Computed values

orthorhombic OsB2 in Pmmn by BEEF-vdW → volume per atom 9.3 Å³ per atom [observed: volume = 9.14 Å³/atom (diffraction)]
AsGeRh<sub>2</sub> in No. 26 by r2SCAN meta-GGA → reflectivity for light of wavelength 450 nm 48 %, reflectivity for light of wavelength 550 nm 53 %, reflectivity for light of wavelength 633 nm 50 %, reflectivity for light of wavelength 650 nm 50 %
IrNb<sub>2</sub>V in No. 131 by r2SCAN meta-GGA → ω<sub>p</sub> 3.43 eV, root-mean-square Fermi velocity 3.14 ×10⁵ m/s, ρ<sub>0λ</sub> product 14.9 ×10⁻¹⁶ Ω m², minimum plasma frequency 2.75 eV, largest principal plasma frequency 3.73 eV, resistivity × MFP along the best axis 13.0 ×10⁻¹⁶ Ω m²
Ag<sub>2</sub>O<sub>12</sub>SrV<sub>4</sub> in No. 125 by r2SCAN meta-GGA → one-dimensional rms displacement of Ag atoms at 298 K 0.127 Å, one-dimensional rms displacement of Sr atoms at 298 K 0.094 Å, one-dimensional rms displacement of V atoms at 298 K 0.092 Å, one-dimensional rms displacement of O atoms at 298 K 0.118 Å
maricite-type AgMgO<sub>4</sub>V(110) surface, O termination above O by r2SCAN meta-GGA → position of filled surface states above the valence band edge 0.36 eV, direction-averaged surface stress (tensile positive) 0.7 N/m
CrB-type GeY in No. 63, -1.6% biaxial strain in the (001) plane by r2SCAN meta-GGA → unit cell dimension a 4.212 Å, cell length b 10.56 Å, c-axis lattice parameter 3.998 Å, calculated density 6.032 g/cm³, mean distance to the closest neighbouring atom 2.805 Å, shortest Ge–neighbor distance in the first coordination shell 2.688 Å [observed: GeY (Cmcm): a = 4.262, b = 10.694, c = 3.941 Å (powder, diffraction, on the paper's own axes)]
B<sub>12</sub>Ba<sub>2</sub>CuKSe<sub>2</sub> in No. 20 by r2SCAN meta-GGA → calculated density 4.48 g/cm³, cohesive energy E<sub>c</sub> 5.45 eV/atom
Ba2CrNbSO5 in I4mm by WC (remark: not the ground state; doubtful: it includes the strain energy of another functional's geometry) → E<sub>f</sub> -2.57 eV/atom
AlNiNd3S7 in P63, #173 by r2SCAN meta-GGA (remark: 4f levels left out) → hull distance 0.0 meV atom⁻¹, calculated density 4.71 g/cm³, net magnetic moment excluding 4f moments 0.00 μB per formula unit
ScAlO3 perovskite in Pnma, interstitial H by r2SCAN with HSE06 band edges → trap level E<sub>t</sub> − E<sub>v</sub> (+/-) 4.72 eV, trap depth E<sub>c</sub> − E<sub>t</sub> (+/-) 1.85 eV
N<sub>4</sub>Ta<sub>2</sub>Zn(110) surface in No. 227, half a plane of Ta termination above N, from the bulk band edges by r2SCAN meta-GGA → surface ionization energy 4.10 eV
CeK2Cl8 in C2/m, #12 by r2SCAN+rVV10 → Cl 3p-band center vs. VBM (occupied states) -1.34 eV
Rb3GaPb4 in Pmmn by r2SCAN meta-GGA → minimum Ga–Pb interatomic distance 2.84 Å, minimum Rb–Ga interatomic distance 3.63 Å, minimum Rb–Pb interatomic distance 3.67 Å
Ge<sub>5</sub>Sn<sub>3</sub> in No. 8, +1% biaxial strain in the (001) plane by MACE-MPA-0 (machine-learned potential) → lowest Γ-point phonon frequency excluding acoustic modes (imaginary reported as negative) 46.81 cm^-1
trigonal Sm<sub>2</sub>O<sub>2</sub>S(01-11) on a tetragonal AuI(001) substrate by r2SCAN+rVV10 → work of separation 0.285 J/m2, smallest cross-interface atomic separation 2.90 Å, interfacial dipole -0.0105 eV
AgBr<sub>6</sub>Fr<sub>2</sub>Sc in No. 225 by r2SCAN+rVV10 → E<sub>f</sub> -1.74 eV/atom
Mg7Zr2 in P-31m by r2SCAN meta-GGA → reflectivity for light of wavelength 450 nm 73 %, reflectivity for light of wavelength 550 nm 67 %, reflectivity for light of wavelength 633 nm 68 %, reflectivity for light of wavelength 650 nm 68 %
Cl<sub>9</sub>PTe in No. 46 by r2SCAN+rVV10 → average electron effective mass 4.30 m_e
Nb<sub>2</sub>O<sub>4</sub>Sr(001) surface in No. 57, against: GaN by HSE06, as a correction to r2SCAN → surface ionization potential from the HSE06 hybrid functional 3.40 eV, surface electron affinity χ calculated with HSE06 1.54 eV
Fe<sub>6</sub>HfSc in No. 187, double counting: fixed, bands: r2scan, kelvin: 600 by r2SCAN+DMFT at 600 K with a fixed double counting, paramagnetic → charge gap of the paramagnetic DMFT solution 0.0 eV, maximum single-axis long-lived local moment of the paramagnetic phase from DMFT 1.36 μ_B, maximum instantaneous local moment along a single axis (DMFT) 2.15 μ_B
TiKCs2F6 in Immm, #71 by r2SCAN+U and HSE06 → ε<sub>∞</sub> 2.20, lattice contribution to the permittivity ε<sub>latt</sub> 5.26, real part of the refractive index 1.48, Δn 0.003, below-gap reflectance 0.038, electronic polarizability 12.9 Å³ per formula unit
a-Tm<sub>2</sub>O<sub>3</sub> deposited on Si by r2SCAN with hybrid band edges (remark: a learned potential made the glass; this method failed its lab check; 4f levels left out) → valence band discontinuity (barrier for holes) 2.613 eV
Al<sub>2</sub>BaGe<sub>2</sub>Li<sub>2</sub> in No. 166 by r2SCAN meta-GGA → width of the photon-energy range with hyperbolic dispersion 0.00 eV, mean imaginary dielectric constant ε₂ due to interband transitions at wavelengths of 800 to 2500 nm 9.2
Ba<sub>9</sub>CN<sub>10</sub>Nb<sub>2</sub>O in No. 2 by r2SCAN meta-GGA → modulus of elasticity in shear 26 GPa, modulus of elasticity 68 GPa